half-Heusler HfIrSb [F-43m] by r²SCAN → isochoric heat capacity (50 K) 23.7 J/(mol K), isochoric heat capacity (100 K) 52.5 J/(mol K), isochoric heat capacity (200 K) 68.1 J/(mol K), isochoric heat capacity (298 K) 71.7 J/(mol K), isochoric heat capacity (600 K) 74.1 J/(mol K), isochoric heat capacity (1000 K) 74.4 J/(mol K)
CaF6Zn2 [P-31m] by r2SCAN, harmonic, at constant volume → harmonic heat capacity at 298 K by r2SCAN 195.3 J/(mol K)
Sc6InBi [P4/mmm] by r²SCAN → energy above hull 49 meV/atom, cohesive energy 4.00 eV/atom, states at Fermi level 0.68 per eV per atom, unenhanced Sommerfeld coefficient 12.80 mJ/(mol K²), density 5.22 g/cm³, formation energy with spin-orbit coupling -0.375 eV/atom
Ga4IrSc [Cmcm] by r²SCAN → energy above hull 71 meV/atom, cohesive energy 4.31 eV/atom, states at Fermi level 0.31 per eV per atom, unenhanced Sommerfeld coefficient 4.32 mJ/(mol K²), density 8.40 g/cm³, formation energy with spin-orbit coupling -0.552 eV/atom
CuO6PdV [P-421m] by r2SCAN, harmonic → ratio of the lowest phonon gap's upper edge to its lower (1 if there is no gap) by r2SCAN 1.01, zero-point energy by r2SCAN 71.4 meV per atom, vibrational entropy at 298 K by r2SCAN 151.2 J/(mol K)
niobium diarsenide [C2/m] by PBEsol+DMFT at 600 K with a fixed double counting, paramagnetic → paramagnet's gap by DMFT 0.0 eV, mass enhancement by DMFT 1.06, electronic heat capacity coefficient γ by DMFT, per formula unit 0.6 mJ/(mol K²), instantaneous local moment by DMFT 1.711 μB, lasting local moment by DMFT 0.05 μB; vs measured: band gap = 0 eV (a metal, no gap), Sommerfeld coefficient = 0.45 mJ/(mol K²) (from the specific heat, on a single crystal)
KLiCrSe3 [P21/m] by r²SCAN → energy above hull 107 meV/atom, cohesive energy 3.27 eV/atom, states at Fermi level 0.33 per eV per atom, unenhanced Sommerfeld coefficient 4.62 mJ/(mol K²), density 3.99 g/cm³
BaF4OV [Fdd2] by r2SCAN+U → isochoric heat capacity (50 K) 36.4 J/(mol K), isochoric heat capacity (100 K) 78.4 J/(mol K), isochoric heat capacity (200 K) 124.6 J/(mol K), isochoric heat capacity (298 K) 144.9 J/(mol K), isochoric heat capacity (600 K) 165.2 J/(mol K), isochoric heat capacity (1000 K) 170.8 J/(mol K)
Ca5MgIn4 [P4/mmm] by r²SCAN → energy above hull 17 meV/atom, cohesive energy 2.66 eV/atom, states at Fermi level 0.48 per eV per atom, unenhanced Sommerfeld coefficient 11.4 mJ/(mol K²), density 3.94 g/cm³
Hf2VS2Se4 [P3m1], on the lattice of Hf2TaS2Se4 by PBEsol+DMFT → electronic heat capacity coefficient γ 51.687 mJ/(mol K²)
Co2PSi3 [P-4m2] by r²SCAN → energy above hull 64 meV/atom, cohesive energy 4.84 eV/atom, states at Fermi level 0.25 per eV per atom, unenhanced Sommerfeld coefficient 3.54 mJ/(mol K²), density 5.21 g/cm³
magnesium nitride (Mg3N2) [P63/mmc] by GGA-PBEsol → entropy at 298.15 K 82.10 J/(mol K); vs measured: Mg3N2 (cubic, Ia-3): standard entropy = 88 J/(mol K)